[DFT-HSE06] ZrTiSe4 (space group P2/m), Mg substituting for Ti, 1 in 4 (remark: doubtful: it includes the strain energy of another functional's geometry): ΔE_sub = 2.7 eV
[r²SCAN shifted to the HSE06 gap] GdFeO3-type RhBiO3: static refractive index n(0) = 3.05, high-frequency relative permittivity = 9.32, real refractive index (589 nm) = 3.88, long-wavelength birefringence = 0.184, 589 nm birefringence = 0.593, photon energy at which the direct absorption coefficient reaches 1 μm⁻¹ = 1.98 eV
[DFT-r2SCAN] orthorhombic AlPtCa(001) surface (space group Pnma), top layer Ca, then Pt: work function Φ = 2.8 eV
[revTPSS] orthoferrite SmFeO3 (space group Pnma) (remark: 4f moments left out): m_spin(Fe) = 3.62 μ_B [lab value: ordered moment 3.692 μB (single crystal, for Fe, single-crystal neutron diffraction at 300 K)]
[HISS] hexagonal In3Ir2Sc3(10-10) surface (space group P-62m), thickness t = 19.2 Å: calculated band gap Eg = 0.0 eV
[DFT-r2SCAN] D019 YAl3 (space group P63/mmc): E_form = -0.5 eV per atom [lab value: formation enthalpy -186 kJ/mol (at 298 K, by high-temperature Calvet calorimetry)]
[DFT-PBEsol] trigonal SnNiAuIn (space group P3m1): K0 = 109 GPa
[DFT-PBEsol] orthorhombic MgCu2Cl4 (space group Aem2): cell volume per atom = 22 A^3/atom
[HSE06 + SOC] hexagonal boron nitride (BN) (space group P-6m2), conduction-band electrons: maximum PF/τ at 300 K = 37 ×10¹⁰ W/(m K² s), maximum PF/τ at 600 K = 100 ×10¹⁰ W/(m K² s), maximum PF/τ at 900 K = 160 ×10¹⁰ W/(m K² s)
[r²SCAN+U] beta-BaV2P4O14, temperature: 300 K: intragranular κ_lat along the a axis (grain size 100 nm) = 2.7 W/mK, lattice contribution to the thermal conductivity along b within one grain of size 100 nm = 2.5 W/mK, c-axis κph within one 100 nm crystallite = 2.4 W/mK
[DFT-HSE06] La2(SeO3)3 (space group Pnma), F on O's site, site 4c at 0.16 0.25 0.07: (0/1+) level relative to the valence band maximum = 2.19 eV, (0/1+) level's depth below the conduction band minimum = 2.87 eV, (1-/0) level relative to the valence band maximum = 2.56 eV, (1-/0) level's depth below the conduction band minimum = 2.50 eV
[DFT-r2SCAN] monoclinic RbBS3 (space group P21/c), temperature: 300 K: lattice thermal conductivity κL in the a direction = 0.59 W/mK, lattice contribution to the b-axis thermal conductivity = 0.54 W/mK, phonon thermal conductivity parallel to c = 1.8 W/mK
[DFT-r2SCAN] tetragonal copper magnesium tin selenide (Cu2MgSnSe4) (space group P-42m): E_form = -0.6 eV per atom
[DFT-r2SCAN] NpHO (space group R-3m): average electron effective mass = 1.90 m₀
[DFT-r2SCAN] amorphous Co71B20Zr9 (remark: a learned potential made the glass): mass density (ρ) = 8.087 g cm⁻³, formation energy per atom (E_form) = -0.050 eV per atom
[DFT-r2SCAN] rhombohedral In4Ra3O9 (space group R-3m): formation energy relative to the convex hull = 0.0 meV atom⁻¹, cohesive energy = 4.65 eV per atom, calculated density = 8.40 g cm⁻³, formation enthalpy with spin-orbit coupling = -2.176 eV per atom